DFT results

- GePo in P213, no. 198: r²SCAN+rVV10 volume 29 Å³/atom
- Y4CAsS2 in I4/mmm, no. 139: DFT (r2SCAN) volume 21 Å³/atom
- Pt2In3 in C2/m, no. 12: DFT (r2SCAN) volume 20 Å³/atom
- Ba3SiS4O in R3m, at 1 GPa: r²SCAN+SOC volume 27 Å³/atom
- enargite Cu3AsS4, (100)-plane biaxial strain: -0.5%: HSE12s volume 19 Å³/atom [lab value: unstrained Cu3AsS4 (Pmn21): volume 18.27 Å³/atom (diffraction)]
- Ga3PdRu2 in P4/mmm, no. 123: DFT (r2SCAN) volume 14 Å³/atom
- RbTlGe2F6 in C2/c: DFT (r2SCAN) volume 20 Å³/atom
- GaAu7Ag4 in P-1, no. 2: DFT (r2SCAN) volume 18 Å³/atom
- SnCu2Te3 in Cmc21, no. 36: MACE-MPA-0 (machine-learned potential) volume 30 Å³/atom
- tetragonal Na3SbS4 in P-421c, no. 114: hybrid DFT (HSE06) volume 24 Å³/atom [lab value: volume 23.39 Å³/atom (diffraction)]
- Ta2YO5N in Pna21, no. 33: HSEsol volume 12 Å³/atom
- ZnBi2O6 in P-31m, no. 162: DFT (r2SCAN) volume 13 Å³/atom
- Cs4Mn3F10 in I4/mmm: r²SCAN+U volume 18 Å³/atom
- Ag5IO6 in R-3c, no. 167: DFT (r2SCAN) volume 14 Å³/atom [lab value: volume 13.63 Å³/atom (diffraction)]
- AuPt5Mg2 in Pbam, no. 55: DFT (r2SCAN) volume 15 Å³/atom
- K5CrO4F2 in Amm2: r²SCAN+U volume 19 Å³/atom